DFT results

Calculations on NiSbS [P213] with DFT-PBEsol yield a cell volume per atom of 16.7 Å³/atom. In experiments on it, the volume is 17.41 Å³/atom (diffraction). With r2SCAN+rVV10, we obtain for 2H-MoTe2 [P63/mmc] (at 1 GPa) a cell volume per atom of 25.1 Å³/atom. Experiment gives MoTe2 (P63/mmc) at ambient pressure a volume of 24.96 Å³/atom (diffraction). With PET-MAD-S 1.6 (machine-learned potential), we obtain for CuZn8 [I4/mmm] a cell volume per atom of 13.8 Å³/atom. Calculations on Ni2In3 [P-3m1] with MACE-MPA-0 (machine-learned potential) yield a cell volume per atom of 18.3 Å³/atom. In experiments on Ni2In3 (P-3m1), the volume is 17.65 Å³/atom (diffraction). With vdW-DF2, we obtain for In4Al2P3Sb2As [R3] ((10-10) biaxial strain, ε = -1.5%) a cell volume per atom of 29.5 Å³/atom. Calculations on CaPb2IrO6 [P21/c] with DFT-r2SCAN yield a cell volume per atom of 13.9 Å³/atom. Calculations on Ag8Ni [I4/mmm] (+1.5% biaxial strain in the (001) plane) with r2SCAN+rVV10 yield a cell volume per atom of 16.3 Å³/atom. Calculations on W6Fe7 mu phase with DFT-PBEsol (remark: doubtful) yield a cell volume per atom of 12.5 Å³/atom. Calculations on SrPtSn3 [Fmm2] with PET-MAD-S 1.6 (machine-learned potential) yield a cell volume per atom of 26.3 Å³/atom. With vdW-DF2, we obtain for Ba4In3Ga3Si2 [Imm2] a cell volume per atom of 34.2 Å³/atom. Calculations on Li2BeI4 [I-42m] with r2SCAN+rVV10 yield a cell volume per atom of 33.6 Å³/atom. With DFT-r2SCAN, we obtain for SrCo2GeAs [I4mm] a cell volume per atom of 17.8 Å³/atom. Calculations on TaNbS2Te2 [P3m1] with r2SCAN+D3(BJ) yield a cell volume per atom of 23.1 Å³/atom. Calculations on Zr2SnS5Se [P3m1] (P = 3 GPa) with r2SCAN+rVV10 yield a cell volume per atom of 21.7 Å³/atom. Calculations on Sc4Fe [I4/m] (+1.5% uniaxial strain parallel to [001]) with DFT-PBEsol yield a cell volume per atom of 20.2 Å³/atom. With DFT-r2SCAN, we obtain for Li5SbS [P4/mmm] a cell volume per atom of 16.8 Å³/atom. Calculations on La3GdZr4O14 [R-3m] with DFT-r2SCAN yield a cell volume per atom of 14.1 Å³/atom. Calculations on MgHg6Se5Te2 [R3m] ((0001) biaxial strain, ε = -2.4%) with DFT-HSE06 yield a cell volume per atom of 29.9 Å³/atom. Calculations on KTc2O2F9 [P2/c] with r2SCAN+rVV10 yield a cell volume per atom of 13.4 Å³/atom. With PET-OMat-S (machine-learned potential), we obtain for Cd4S3Te [C2/c] a cell volume per atom of 23.0 Å³/atom. With SevenNet-l3i5 (machine-learned potential), we obtain for Li3Ge [Fm-3m] a cell volume per atom of 15.0 Å³/atom. With PET-OMat-S (machine-learned potential), we obtain for Fe3Ni5 [P2/m] a cell volume per atom of 11.1 Å³/atom. With r2SCAN+rVV10, we obtain for Ba2GdInSe5 [Cmc21] a cell volume per atom of 29.9 Å³/atom. Experimentally, it has a volume of 29.57 Å³/atom (153 K, diffraction). With SevenNet-0 (machine-learned potential), we obtain for ScAg3As2O8 [C2/m] (P = 8 GPa) a cell volume per atom of 12.9 Å³/atom.